[PET-OMat-S (machine-learned potential)] Ta2NbAl9 (space group C2/m), (100) surface, 13.6 Å film: specific surface energy = 1.6 J/m^2
[GGA-PBEsol] Cd2HgSeTe2 (space group I-4m2): lattice parameter a = 4.520 Å, unit-cell parameter c = 19.01 Å, D_calc = 6.495 g/cm3, nearest-neighbor distance averaged over all atoms = 2.738 Å
[Boltzmann equation in r2SCAN] BiCsO3Sr (space group P-3m1), temperature: 300: mean phonon thermal conductivity at 300 K calculated with the r2SCAN functional = 2.29 W/mK, 300 K lattice thermal conductivity (LTC) in the lowest-κ direction from r2SCAN Boltzmann transport calculations = 2.08 W/mK, ratio of κL in the most conductive direction to that in the least conductive at 300 K (Boltzmann transport, r²SCAN) = 1.31, r2SCAN BTE mode-averaged phonon linewidth normalized by frequency at 300 K = 3.9 %, fractional contribution of intermode tunnelling to κph at T = 300 K from the phonon Boltzmann equation in r2SCAN = 11 %
[r²SCAN] N4ThU3 (space group P4/mmm): magnetic moment per atom = 0.0 μB/atom
[GGA-PBEsol] N2VW (space group P-6m2) (remark: without LO-TO splitting): highest-frequency Γ mode without LO–TO splitting = 637 cm⁻¹
[r2SCAN+rVV10] BN2Sb (space group P-3m1): calculated largest energy gap near the Fermi level = 1.658 eV, calculated E_LUMO − E_HOMO = 1.658 eV
[G0W0@r2SCAN (without spin-orbit coupling, for such light atoms)] O7S2Ti (space group R3): calculated lowest direct energy gap at the G0W0 level including spin–orbit interaction = 4.65 eV, calculated direct QP gap minus fundamental QP gap (G_0W_0, SOC included) = 0.03 eV
[PET-OMAD-S (machine-learned potential)] rutile O2Sn (remark: without LO-TO splitting): highest-frequency Γ mode without LO–TO splitting = 723 cm⁻¹ [expt.: highest zone-centre phonon 779.2 cm⁻¹ (rutile, powder, Raman)]
[at 0 K, PBEsol] N3SrW (space group P1): maximum clamped Pockels coefficient r^S = 13.67 pm/V, largest product of refractive index cubed and clamped Pockels coefficient = 391.4 pm/V, maximum clamped n³r/ε (ε along the applied field) = 21.13 pm/V
[r2SCAN+rVV10] Br4Cs3Tl (space group I41/amd): formation enthalpy = -1.8 eV per atom
[r²SCAN] Ba5O2(O2)3 (space group I4/mmm): D_calc = 5.62 g/cm3, atomization energy per atom = 4.79 eV per atom
[r2SCAN+rVV10] CuNb2S4 (space group Pnnm): magnetic moment per atom = 0.0 μB/atom
[PBE force theorem, mean field] C14 Laves phase Fe2Ti (space group P63/mmc), transition: Curie: Curie point from molecular-field theory with force-theorem exchange constants = 1198 K
[GGA-PBEsol] GeO8SiZr2 (space group I-4): static εr = 17
[GGA-PBEsol] ScInYN3 (space group P3m1): orientationally averaged refractive index in the long-wavelength limit = 3.066
[GGA-PBEsol] B2 ClK: Voigt–Reuss–Hill shear modulus = 11.77 GPa, polycrystalline Young's modulus (Hill) = 29.99 GPa, elastic constant C11 = 52.60 GPa, elastic constant C12 = 6.84 GPa, elastic constant C44 = 7.29 GPa [expt.: ClK (Fm-3m): shear modulus 9.3 GPa, Young's modulus 24 GPa (298 K, forged single crystal)]
[r²SCAN] alpha-CW(0001) slab: specific surface energy = 4.7 J/m^2 [expt.: CW (P-6m2): mean surface energy 2.8 J/m²]
[MACE-MPA-0+D3(BJ) (machine-learned potential)] HfS4Zr (space group C2/m), freestanding sheet, 2 layers: cleaving energy = 0.4 J/m^2
[GGA-PBEsol] MoTa (space group Cmmm): e-ph coupling constant = 0.341, electron mean free path λ (300 K) = 12.89 nm
[r²SCAN] CGeMo2 (space group P-6m2): calculated Eg = 0.0 eV
[GGA-PBEsol] NbRe2 (space group P-3m1): lowest zone-center optical phonon frequency (negative if imaginary) = 106.9 cm⁻¹, basal-plane resistivity due to electron-phonon scattering at 300 K = 15.50 uOhm cm, ρc (phonon-limited, 300 K) = 16.17 uOhm cm, e-ph coupling constant = 0.994, electron mean free path λ (300 K) = 4.097 nm
[GGA-PBE] Ho3Pd4Si4 (space group Immm): D_calc = 8.75 g/cm3, decomposition energy ΔEd (compound minus competing phases) = 25 meV atom⁻¹, N(EF) = 0.66 per eV per atom
[r²SCAN] BaCo2Ga9 (space group P6/mmm): volume = 17 A^3/atom
[r2SCAN+rVV10] CaLaRu4B4 (space group P4/mmm): formation enthalpy = -0.4 eV per atom